DFT results

At the r2SCAN+rVV10 level, In2ZrF6 in P-3m1 shows a lattice constant a of 6.101 Å, a lattice constant c of 4.894 Å, a density of 4.577 g/cm³, a mean distance to the nearest neighbour of 2.120 Å, a shortest distance from In to its first shell of neighbours of 2.473 Å and a longest distance from In to its first shell of neighbours of 2.473 Å.
At the PBEsol level, a film with its surfaces parallel to the (101̄0) planes of ZrAuIn (thickness ≈ 12 Å, indices referred to the ordered cell) shows a lattice constant a of 4.066 Å, a lattice constant b of 7.181 Å, a mean distance to the nearest neighbour of 2.767 Å and a height between the outermost atoms of 10.64 Å.
In experiments on MoFe2B4 (Immm), a = 2.987, b = 3.097, c = 12.75 Å (single crystal, 293 K, single-crystal X-ray diffraction, on the paper's own axes). According to r2SCAN, MoFe₂B₄ in Immm (-1% biaxial strain parallel to (001)) has a lattice constant a of 2.973 Å, a lattice constant b of 3.014 Å, a lattice constant c of 12.73 Å, a density of 7.302 g/cm³, a mean distance to the nearest neighbour of 1.946 Å and a shortest distance from Mo to its first shell of neighbours of 2.309 Å.
According to r2SCAN, Co₆AlGe in P4/mmm has a lattice constant a of 3.997 Å and a lattice constant c of 5.658 Å.